orthorhombic LaNi₂Ga₂ [Fddd] by DFT (r2SCAN) => mean atoms-in-molecules (AIM) charge on La 1.47 e, mean atoms-in-molecules (AIM) charge on Ni -0.57 e, mean atoms-in-molecules (AIM) charge on Ga -0.16 e
tetragonal GaTiVO₆ [P4₂nm] by DFT (r2SCAN) (remark: has imaginary modes; without LO-TO splitting) => top zone-centre optical mode 826 1/cm
CaCe2PN5 [I4/mcm] by r2SCAN with spin–orbit coupling => valence-band spin-splitting energy 0.00 meV, VB spin-splitting coefficient α 0.00 eV Å, conduction band spin-splitting energy 0.00 meV, k-linear conduction-band spin-splitting coefficient 0.00 eV Å
stannite Cu₂ZnGeSe₄ [I-42m], -3.6% [100] uniaxial strain, lateral dimensions fixed by PBEsol0 => computed direct gap Eg,dir 1.636 eV, E(ε) − E(0) 8.781 meV atom⁻¹, uniaxial stress (tension positive) -3.739 GPa; vs measured: unstrained Cu2ZnGeSe4 (I-4): band gap = 1.38 eV (powder, diffuse reflectance)
tetragonal NbAu₂Zn₃ [P4/mmm] by DFT (r2SCAN) => shear modulus of elasticity 34.1 GPa, Young's modulus E 94.8 GPa, Poisson ratio 0.39, density 12 g/cm³, bulk modulus under hydrostatic loading 141 GPa, universal elastic anisotropy (AU) 3.6
monoclinic Sc₂GeTe₄ [C2/m] by HSE06 with spin–orbit coupling => intrinsic S at room temperature along the principal axis with the smallest σ -429 μV/K, intrinsic S at T = 600 K along the principal axis with the smallest σ -454 μV/K, intrinsic S at T = 900 K along the principal axis with the smallest σ -382 μV/K
monoclinic RbThS₂F [P2₁/m] by r2SCAN+rVV10 => formation energy relative to the convex hull 45 meV atom⁻¹, E_coh 5.46 eV atom⁻¹, density 4.67 g/cm³, formation energy with SOC -2.612 eV atom⁻¹
triclinic BaMo₂O₆ [P-1] by DFT (r2SCAN) => average volume per atom 15.0 Å3/atom
monoclinic Ni₂Pd₅ [C2/c] by DFT (r2SCAN) => EFG tensor eigenvalue Vzz for Ni -2.53 ×10²¹ V/m², asymmetry parameter of the electric field gradient at Ni 0.10, modulus of the nickel nuclear quadrupole coupling e²Qq/h 9.90 MHz, maximum nickel nuclear quadrupole resonance (NQR) frequency 4.96 MHz
tetragonal VMn₂CoIr₂Ga₂ [P-4m2] by DFT (r2SCAN) => wavelength of the dip in reflectivity 720 nm, R_min at the reflectivity dip 47 %
Co3Ni [R-3m] by DFT (r2SCAN) (remark: metallic, and in good metals electrons carry most of the heat) => bulk-to-shear modulus ratio 2.13, speed of longitudinal sound waves 6.24 km s⁻¹, vt 3.35 km s⁻¹, mean sound speed 3.74 km s⁻¹, Debye temperature θD 506 K, κL,min 1.5 W/(m K)
triclinic C₁₄H₃₂Br₆P₂Se [P-1] by r2SCAN+rVV10 => second-order elastic constant C24 -0.6 GPa, second-order elastic constant C25 0.3 GPa, second-order elastic constant C26 -2.6 GPa, second-order elastic constant C34 4.3 GPa, second-order elastic constant C35 2.3 GPa, second-order elastic constant C36 1.2 GPa
cubic V₂W [Fd-3m] by DFT (r2SCAN) => ΔEf -0.05 eV atom⁻¹
tetragonal FeCoRhPt [I-4m2] by DFT (r2SCAN) => DOS at EF with SOC 0.57 per eV per atom, atomisation energy per atom including spin-orbit effects 5.08 eV atom⁻¹
hexagonal Nb₄SeS₃ [P-6m2] by DFT (r2SCAN) => ΔEf -0.97 eV atom⁻¹
Ta3Mn2Ni [Cmmm] by MACE-MPA-0 (machine-learned potential) => bulk modulus K 225 GPa
C2H5ClN4 [P21/c] by DFT (r2SCAN) => electronic band gap at the r2SCAN level without SOC 4.48 eV
monoclinic Cr₂TiS₄ [Cm] by DFT (r2SCAN) => mean combined spin moment of each Ti atom and the polarization it induces 0.61 Bohr magnetons
monoclinic Rb₃Tl₂PaSe₆ [C2/m] by r2SCAN+rVV10 => mean atoms-in-molecules (AIM) charge on Rb 0.79 e, mean atoms-in-molecules (AIM) charge on Tl 0.67 e, mean atoms-in-molecules (AIM) charge on Pa 2.17 e, mean atoms-in-molecules (AIM) charge on Se -0.98 e
rhombohedral In₃Ga₂As₂Sb₃ [R3m], (11-20) face, 6.6 Å thick layer by hybrid DFT (HSE06) => VBM depth below vacuum 5.07 eV
dolomite-type SrSn(BO₃)₂ [R-3], Mn interstitial by r2SCAN, against HSE06's band edges => donor depth below Ec 2.68 eV, acceptor level above the VBM 5.53 eV, ionization energy of the deepest defect level, measured from the nearer band edge 2.68 eV
monoclinic Ag₅Au₄In [C2/m] by DFT (r2SCAN) => interband ε2 at 0.5 eV 98, interband ε2 at 0.75 eV 42, interband ε2 at 1 eV 18, interband ε2 at 1.25 eV 9.7, interband ε2 at 1.5 eV 5.9, interband ε2 at 2 eV 4.9
monoclinic In₂Ga₃AsSb₄ [Cm], neutral Sb on the Ga site (site 2 of 3), 30 atoms per supercell by DFT (r2SCAN) => average outward relaxation of the first-neighbor shell around the defect 0.255 angstrom, displacement d_max of the most displaced host atom 0.259 angstrom
monoclinic Cd₃HgZn₂Te₆ [Cm], biaxially strained by +2% in the (100) plane by PET-MAD-S 1.6 (machine-learned potential) (remark: without LO-TO splitting) => top zone-centre optical mode 172 1/cm
Ni3In2Se2 [R-3m] by DFT (r2SCAN) => shortest Ni–Se bond length 2.27 angstrom, shortest Ni–In bond length 2.71 angstrom
orthorhombic C₂H₈B₂F₆LiNO [Cmcm] by r2SCAN+rVV10 => vibrational Helmholtz energy A_vib at 50 K 182 meV atom⁻¹, vibrational Helmholtz energy A_vib at 100 K 181 meV atom⁻¹, vibrational Helmholtz energy A_vib at 200 K 174 meV atom⁻¹, vibrational Helmholtz energy A_vib at 298 K 163 meV atom⁻¹, vibrational Helmholtz energy A_vib at 600 K 107 meV atom⁻¹, vibrational Helmholtz energy A_vib at 1000 K -10 meV atom⁻¹
cubic MnCoRhGa [F-43m] by DFT (r2SCAN) => maximum phonon wavenumber 275 1/cm, centroid of the phonon DOS 188 1/cm, Debye characteristic temperature from the first moment of the phonon spectrum 360 K, largest phonon band gap 8 1/cm, vibrational zero-point energy 34.9 meV atom⁻¹, specific isochoric heat capacity cv at T = 298 K 0.324 J/g·K
tetragonal CaFe₂P₂ [I4/mmm] by DFT (r2SCAN) (remark: In frozen waves, with the same functional and other k-points, the mode nearest to the one at 183 cm⁻¹ lies at 165, so that frequency is doubtful) => Δa/a (%) per 1% ΔV/V 0.10, percent change in lattice parameter c per 1% change in volume 0.80
rhombohedral Al₄AsSb₃ [R3m], in the Ga₄AsSb₃ lattice by DFT (PBEsol) (remark: without LO-TO splitting) => top zone-centre optical mode 360 1/cm
tetragonal PdAl₂Se₄ [P-42m] by DFT (PBEsol) => minimum optical phonon frequency ω_min at the Γ point (imaginary modes negative) 57.10 1/cm
tetragonal MgTi₂Ir₂ [P4/mbm], 193Ir nuclear gamma resonance (NGR) spectrum by DFT (r2SCAN) => δ(Ir) relative to metallic Ir 1.68 mm/s
cubic PtSnTe [P2₁3] by DFT (r2SCAN) => electron band mass 0.94 m0